Calculated properties

r²SCAN predicts that cubic CeSn₃ (Pm3̄m) has a calculated density of 7.75 g/cm^3. r²SCAN gives cubic NiIrCuAl (F4̄3m) an elastic modulus c11 of 256 GPa, an elastic modulus c12 of 198 GPa and an elastic modulus c44 of 129 GPa. HSEsol predicts that La4Ni3PtO10 (P-1) (-2% biaxial strain in the (001) plane) has a net spin moment of 0.22 μB per atom. r²SCAN predicts that tetragonal ZrRh₅Zn₂ (I4/mmm) has an optical dielectric constant (real part, 633 nm) of -2.3 and a dielectric loss factor ε″ at 633 nm wavelength of 36. r2SCAN+U predicts that SrCaCuF6 (C2/c) has an occupation n_3d per Cu atom of 9.1, a DOS-weighted average of E − E_VBM over occupied Cu 3d states of -2.99 eV, an occupation n_2p per F atom of 5.8 and a DOS-weighted average of E − E_VBM over occupied F 2p states of -2.71 eV. r2SCAN+U predicts that cubic SrAg₃Ni₄O₁₂ (Im3̄) has an ε2^inter(0.5 eV) of 29, an ε2^inter(0.75 eV) of 19, an ε2^inter(1 eV) of 14, an ε2^inter(1.25 eV) of 9.7, an ε2^inter(1.5 eV) of 8.2 and an ε2^inter(2 eV) of 6.6. r²SCAN predicts that MnFe2 (I4/mmm) has a 450 nm reflectance of 58 %, a 550 nm reflectance of 63 %, a 633 nm reflectance of 66 % and a 650 nm reflectance of 66 %. r²SCAN predicts that orthorhombic Ca₅LaIn₆ (Cmmm) has a lightness (L*) of 81, an a* value of 1, a CIE 1976 b* coordinate of -2 and a CIE 1976 a,b chroma of 2. r2SCAN shifted to the HSE06 gap predicts that cubic Na₆O(AsO₄)Cl (F4̄3m) has a n(0) of 1.55, an electronic part of the relative permittivity (εel) of 2.42, an index of refraction n for 589 nm light of 1.58, an Abbe value of 30, a photon energy at which the direct absorption coefficient reaches 1 μm⁻¹ of 3.71 eV and a theoretical blueshift of the absorption onset from the bandgap of 0.06 eV. PBE0 predicts that orthorhombic bromosilane (SiH₃Br) (Cmc2₁) (at p = 4 GPa) has a theoretical smallest valence-to-conduction band gap at the same k-point of 6.464 eV. r²SCAN predicts that TlInS2-III (P63/mmc) (at 300 K) has a lattice contribution to the thermal conductivity of 1.3 W m⁻¹ K⁻¹, an isotopically pure κph of 1.3 W m⁻¹ K⁻¹, a lattice thermal conductivity at a grain size of 100 nm of 1.0 W m⁻¹ K⁻¹, a lattice component of thermal diffusivity of 0.78 mm²/s, a CV/V of 1.63 MJ/(m³ K) and an anharmonic phonon line width in % of frequency (heat-capacity-weighted average) of 6.9. r2SCAN+DMFT at 600 K with no U on the anions and a fixed double counting, paramagnetic, from the conductivity under 0.5 eV gives half-Heusler MgNiSb (double counting: fixed, kelvin: 600, wavelength: 555) a plasma energy from the DMFT conductivity integrated up to 0.5 eV of 5.45 eV. r2SCAN+rVV10 gives Sr₃P₂O₈(0001) with a TiW(111) [bcc (111)] overlayer (remark: this method failed a lab check: work of separation) a separation work of 1.28 J m⁻². r2SCAN+rVV10 predicts that 3R-molybdenum diselenide has a specific heat c at T = 300 K of 0.271 J/g·K. r²SCAN predicts that monoclinic Li₂ScInO₄ (P2/m) has an E_form of -2.54 eV/atom. r²SCAN gives a monoclinic Ca₂ZrSi₄O₁₂(010) slab (P2₁/m) (top layer a half layer of CaO₂, then Si₂O, from the bulk band edges) a surface EA of 2.08 eV. r2SCAN+rVV10 gives Mg2HgCdSe4 (I-42m) (at 300 K) a κL along a of 2.2 W m⁻¹ K⁻¹, a phonon thermal conductivity along b of 2.2 W m⁻¹ K⁻¹ and a lattice part of the thermal conductivity along c of 1.3 W m⁻¹ K⁻¹. PBEsol gives Ta2NiS5 (Cmcm) a length of lattice vector a of 3.361 Å, a cell length b of 12.490 Å and a lattice parameter c of 14.967 Å. Experimentally, Ta2NiS5 (Cmcm) has a = 3.415, b = 12.146, c = 15.097 Å (orthorhombic, earlier experimental structure determination, on the paper's own axes). r²SCAN gives tetragonal Cu₄Au₄Ge (I4/mmm) a Cu-3d N(EF) per eV per Cu atom of 0.10, an Au-5d N(EF) per eV per Au atom of 0.086, a Ge-4s N(EF) per eV per Ge atom of 0.082 and a Ge-4p N(EF) per eV per Ge atom of 0.50. HSE06 gives hexagonal Sr₂Cu₂AsP (P6̄m2) a theoretical band gap Eg of 0.41 eV. r2SCAN+U predicts that Mg3MnO4 (Pmmm) has a net spin moment of 0.00 μB per atom. r²SCAN gives tetragonal CeCu₂NpO₂S₂ (P4mm) a theoretical minimum direct band gap of 0.26 eV and a theoretical band gap including spin-orbit coupling of 0.22 eV. r²SCAN predicts that orthorhombic K₂AcRhO₅ (Immm) has an occupation n_3p per K atom of 5.9, a K 3p-band center vs. EF (occupied states) of -12.87 eV, an occupation n_4d per Rh atom of 6.7, a Rh 4d-band center vs. EF (occupied states) of -4.39 eV, an occupation n_6d per Ac atom of 1.0 and an Ac 6d-band center vs. EF (occupied states) of -2.88 eV. r²SCAN predicts that the Mo–F complex (Mo_{In}–Fᵢ) in bixbyite indium oxide (Ia3̄) has a (+/0) thermodynamic transition level above the valence band edge of 1.98 eV.